Na2HgGeS4 (I-42m) was studied in PET-OMAD-S+D3(BJ) (machine-learned potential), where its c11 equals 46.85 GPa, its c12 equals 42.67 GPa, its c13 equals 35.33 GPa, its c33 equals 69.21 GPa and its c44 equals -37.50 GPa.
rhombohedral CaSrNF (R3m) was studied in PET-MAD-S 1.6 (machine-learned potential), where its c11 equals 115.6 GPa, its c12 equals 29.35 GPa, its c13 equals 9.98 GPa, its c33 equals 130.5 GPa and its c44 equals -58.63 GPa.
Within SCAN, villiaumite (sodium fluoride) is found to have a c11 of 132 GPa, a c12 of 23.4 GPa and a c13 of 23.4 GPa. Experiment gives NaF (Fm-3m) a C11 of 97 GPa (295 K) and a C12 of 22.9 GPa (4.2 K).
orthorhombic chromium(III) oxychloride (CrOCl) (Pmmn) was studied in PBE+U (remark: from a calculation that gave no moduli), where its c11 equals 144 GPa, its c12 equals 24.5 GPa, its c13 equals 1.1 GPa, its c33 equals 2.7 GPa, its c44 equals 0.6 GPa and its c66 equals 47.8 GPa.
trigonal CaB2O3F2 (P31m) was studied in SevenNet-0 (machine-learned potential), where its c11 equals 211.9 GPa, its c12 equals 79.50 GPa, its c13 equals 6.14 GPa, its c33 equals 102.2 GPa and its c44 equals -16.24 GPa.
Within PBEsol, NaScAsH (P63mc) (on the lattice of NaAlAsH) is found to have a c11 of 69.63 GPa, a c12 of 47.92 GPa, a c13 of 49.01 GPa, a c33 of 39.59 GPa and a c44 of 23.92 GPa.
Within EAM (force field), cubic Mg2NiAg (Fm-3m) is found to have a c11 of 68.89 GPa, a c12 of 80.09 GPa and a c44 of 48.56 GPa.
Within MACE-MPA-0 (machine-learned potential), trigonal In3Al3N2As4 (P3m1) is found to have a c11 of -8.17 GPa, a c12 of 155.0 GPa, a c13 of 55.20 GPa, a c33 of 152.2 GPa and a c44 of 16.76 GPa.
RbCl3 (R-3m) was studied in PET-OMAD-S (machine-learned potential), where its c11 equals 14.17 GPa, its c12 equals 10.42 GPa, its c13 equals 7.93 GPa, its c33 equals 18.35 GPa and its c44 equals 0.29 GPa.
Mg2HgO3 (P4/nmm) was studied in PET-OMat-S (machine-learned potential) (remark: doubtful: the cell is unstable against strain in DFT), where its c11 equals 222.7 GPa, its c12 equals 65.59 GPa, its c13 equals 36.73 GPa, its c33 equals 50.90 GPa and its c44 equals -36.03 GPa.
tetragonal YPt2NiB (P4/mmm) was studied in PET-OMat-S (machine-learned potential) (remark: doubtful: the cell is unstable against strain in DFT), where its c11 equals 275.1 GPa, its c12 equals 122.2 GPa, its c13 equals 116.7 GPa, its c33 equals 245.1 GPa and its c44 equals 4.63 GPa.
rhombohedral SrNiCu2Ga4 (R-3m) was studied in SevenNet-0 (machine-learned potential), where its c11 equals 116.6 GPa, its c12 equals 80.51 GPa, its c13 equals 53.81 GPa, its c33 equals 106.9 GPa and its c44 equals -11.91 GPa.
Ba2LaBiO6 (R-3) was studied in r2SCAN (remark: doubtful: the cell is unstable against strain in DFT), where its c11 equals 164.5 GPa, its c12 equals 117.0 GPa, its c13 equals 78.43 GPa, its c33 equals 160.8 GPa and its c44 equals 8.71 GPa.
Within MACE-MPA-0 (machine-learned potential), LaZnSn2Si (I4mm) is found to have a c11 of 70.74 GPa, a c12 of 53.56 GPa, a c13 of 51.52 GPa, a c33 of 72.59 GPa and a c44 of 8.45 GPa.
Within MACE-MPA-0 (machine-learned potential), cubic MnPtCoGe (F-43m) (remark: doubtful: the cell is unstable against strain in DFT) is found to have a c11 of 149.4 GPa, a c12 of 191.7 GPa and a c44 of 47.23 GPa.
Within r²SCAN+U, inverse spinel magnesium ferrite (Imma) (remark: in the model cell's axes, which needn't be the real crystal's) is found to have a c11 of 309 GPa, a c12 of 105 GPa, a c13 of 138 GPa, a c33 of 269 GPa, a c44 of 99.6 GPa and a c66 of 62.7 GPa.
Within r2SCAN, tetragonal MnFe2Ni3 (P4/mmm) (remark: doubtful: the cell is unstable against strain in DFT) is found to have a c11 of 139.1 GPa, a c12 of 258.1 GPa, a c13 of 113.0 GPa, a c33 of 284.5 GPa and a c44 of 101.7 GPa.
tetragonal ZrHfO4 (I41/a) was studied in MACE-MPA-0 (machine-learned potential), where its c11 equals 450.0 GPa, its c12 equals 114.6 GPa, its c13 equals 58.74 GPa, its c33 equals 269.8 GPa and its c44 equals -6.62 GPa.